compound & symmetry & case & expt. & functional & result \\
\hline
cubic RbRa4B3N6 & Im-3m, #229 & (211) face & - & r2SCAN & surface energy 0.6 J/m² \\
Sc5Zn4In & P4/mmm & - & - & r2SCAN & elastic constant (C11) 118 GPa; elastic constant (C12) 58.6 GPa; elastic constant (C13) 66.1 GPa; elastic constant (C33) 108 GPa; elastic constant (C44) 71.2 GPa; elastic constant (C66) 73.7 GPa \\
tetragonal V3MoC4 & I4/mmm, #139 & - & - & GFN1-xTB (tight binding) & energy relative to the P4/mmm order -31.91 meV/atom \\
tetragonal HfCuIr2Co2Al2 & P-4m2, #115 & +1.5% biaxial strain in the (001) plane & - & PBEsol & density of states within about 0.2 eV of the Fermi level 0.376 states/eV per atom; energy relative to the unstrained cell 4.500 meV/atom; mean in-plane stress, positive in tension 3.863 GPa \\
Mg8Rh4B & Fd-3m & - & - & r2SCAN & electron phonon coupling lambda 0.40; three lowest branches share of lambda 10 %; superconducting temperature 0.27 K; superconducting temperature anisotropic 0.34 K; superconducting temperature by McMillan's formula 0.30 K; superconducting temperature by Allen and Dynes formula 0.31 K \\
orthorhombic K6ZnBi5 & Pmmn, #59 & - & - & r2SCAN+rVV10 & formation energy -0.5 eV per atom \\
triclinic C14H34B18CoOS4 & P1, #1 & - & - & r2SCAN+rVV10 & effective density of valence states at 300 K 2.3e+20 per cm³; distance to the next valence band of its spin 0.79 eV; distance to the valence top of the other spin 0.87 eV \\
ThNCl & P4/nmm & - & band gap 3.79 eV (UV-vis diffuse reflectance) & r2SCAN & calculated widest gap near the Fermi level 2.822 eV; calculated gap between filled and empty levels 2.822 eV \\